First-principles data

Q: What does r2SCAN with HSE06 band edges give for Sn replacing Ga (Sn_Ga) in AgGaSiS4 (space group I-4, No. 82) (in the growth environment that most promotes this defect)?
A: The defect formation energy at mid-gap is 0.76 eV.

Q: What does r2SCAN+U+rVV10 give for titanium monofluoride (space group P3m1, No. 156)?
A: The position of the reflectivity dip is 540 nm and the dip reflectance is 28 %.

Q: What does r²SCAN give for the scandium cobalt germanide Sc4CoGe8 (space group Pmm2, No. 25)?
A: The partial DOS of Sc 3d states at E_F per eV and Sc atom is 0.52, the partial DOS of Co 3d states at E_F per eV and Co atom is 0.91, the partial DOS of Ge 4s states at E_F per eV and Ge atom is 0.031 and the partial DOS of Ge 4p states at E_F per eV and Ge atom is 0.25.

Q: What does r²SCAN give for the Sr-Pd-Pt compound SrPd2Pt (space group R-3m, No. 166)?
A: The partial DOS of Sr 4d states at E_F per eV and Sr atom is 0.16, the partial DOS of Pd 4d states at E_F per eV and Pd atom is 0.78 and the partial DOS of Pt 5d states at E_F per eV and Pt atom is 0.95.

Q: What does HSE06+SOC give for the barium bismuth oxide Ba3Bi2O6 (space group I4/mmm, No. 139)?
A: The undoped electrical conductivity over relaxation time along the a axis at 600 K is 0.0013 ×10¹⁸ per Ω m s and the undoped electrical conductivity over relaxation time along the a axis at 900 K is 0.048 ×10¹⁸ per Ω m s.

Task: estimate the r2SCAN+rVV10 result for the thallium actinium scandium telluride Tl2AcScTe4 (space group P2/m, No. 10).
Answer: E above hull 57 meV/atom, cohesive energy (E_coh) 4.00 eV atom⁻¹, mass density 6.96 g/cc and ΔH_f (incl. SOC) -1.119 eV atom⁻¹

Q: What does r2SCAN+U give for the calcium nickel oxide CaNi2O4 (space group P2/c, No. 13)?
A: The asymptotic Curie temperature is 7.8 K.

Q: What does r²SCAN give for the Sr-Ag compound SrAg2 (space group P6/mmm, No. 191)?
A: The nearest-neighbour Ag–Ag distance is 2.75 angstrom and the minimum strontium–silver bond distance d_min is 3.42 angstrom.

Task: estimate the r²SCAN result for the potassium copper chloride K3Cu2Cl9 (space group P-3m1, No. 164).
Answer: electron effective mass m* 0.76 m₀

Q: What does r2SCAN+rVV10 give for C10H8CaF4O6 (space group C2/c)?
A: The DOS effective mass m_d* of the conduction band is 3.5 m₀, the effective density of states for electrons at T = 300 K is 1.7e+20 per cm³, the energy separation to the next conduction band is 0.11 eV, the hole DOS mass m_dh is 18 m₀, the valence-band effective DOS at 300 K is 2e+21 per cm³ and the valence-band separation E_v1 − E_v2 is 0.00 eV.

Task: estimate the PBEsol result for the Cr-Mn-Al compound Cr2Mn3Al (space group P4/mmm, No. 123).
Answer: lowest optical phonon frequency at Γ (imaginary shown as negative) 96.04 cm⁻¹

Task: estimate the HSE06 result for the cerium zirconium fluoride CeZrF7 (space group P21, No. 4).
Answer: highest Ce on-site moment magnitude within atom-centered spheres 0.94 μB

Q: What does WC give for Mg substituting for Bi in SrBi2O6 (space group P-31m) (1 in 6) (remark: doubtful: it includes the strain energy of another functional's geometry)?
A: The energy of substitution is 1.3 eV.

Task: estimate the r²SCAN result for the Ta-Au compound TaAu4 (space group I4/mmm, No. 139).
Answer: bulk modulus K 169 GPa

Q: What does PBEsol give for the Ta-Pt compound TaPt2 (space group I4/mmm, No. 139)?
A: The (ρλ)_avg over directions is 13.93 10⁻¹⁶ Ω m², the ab-plane ρ × λ is 13.70 10⁻¹⁶ Ω m², the bulk resistivity × MFP, c direction is 14.40 10⁻¹⁶ Ω m² and the polycrystalline Poisson's ratio ν (Hill average) is 0.378.

Q: What does r²SCAN give for the Sc-Zr-Ti-In compound Sc4ZrTi3In4 (space group C2/m, No. 12) (remark: doubtful: the reference from which the result counts may be unsound)?
A: The ScZrIn–ScTiIn mixing energy (P63/mmc endmembers as reference) is -3.755 meV/atom.

Q: What does r2SCAN+rVV10 give for the bismuth indium telluride BiIn4Te3 (space group I4/mmm, No. 139)?
A: The average Bader volume of Bi is 35.2 Å3, the average Bader volume of In is 23.3 Å3 and the average Bader volume of Te is 36.3 Å3.

Task: estimate the r²SCAN result for the La-Ga-Al compound LaGaAl (space group P-6m2, No. 187).
Answer: reflectance at 450 nm 48 %, reflectance at 550 nm 45 %, reflectance at 633 nm 45 % and reflectance at 650 nm 46 %

Q: What does r²SCAN give for the rubidium thallium oxide Rb3TlO3 (space group P21/c, No. 14)?
A: The E above hull is 0.0 meV/atom, the cohesive energy (E_coh) is 3.04 eV atom⁻¹, the mass density is 5.27 g/cc and the ΔH_f (incl. SOC) is -1.201 eV atom⁻¹.

Task: estimate the r²SCAN result for the Ta-Mn-Rh compound Ta2MnRh9 (space group P4/mmm, No. 123).
Answer: average Bader charge of Ta 1.61 e, average Bader charge of Mn 0.89 e and average Bader charge of Rh -0.46 e

Q: What does rVV10 give for C6H8As2O4 (space group P21/c, No. 14)?
A: The ΔE_f is -0.3 eV atom⁻¹.

Task: estimate the BLYP result for lead hafnate (space group R3m, No. 160).
Answer: volume per atom 15 Å³ per atom
In the lab, PbHfO3 (Pbam) shows a volume of 14.12 Å³/atom (diffraction).

Task: estimate the r²SCAN result for beta-GaAlO3.
Answer: average Bader charge of Ga 1.95 e, average Bader charge of Al 2.59 e and average Bader charge of O -1.51 e

Task: estimate the an optimally tuned hybrid with spin-orbit coupling result for CsVO3 (space group Pbcm) (on the r2SCAN structure).
Answer: calculated minimum direct energy gap 5.73 eV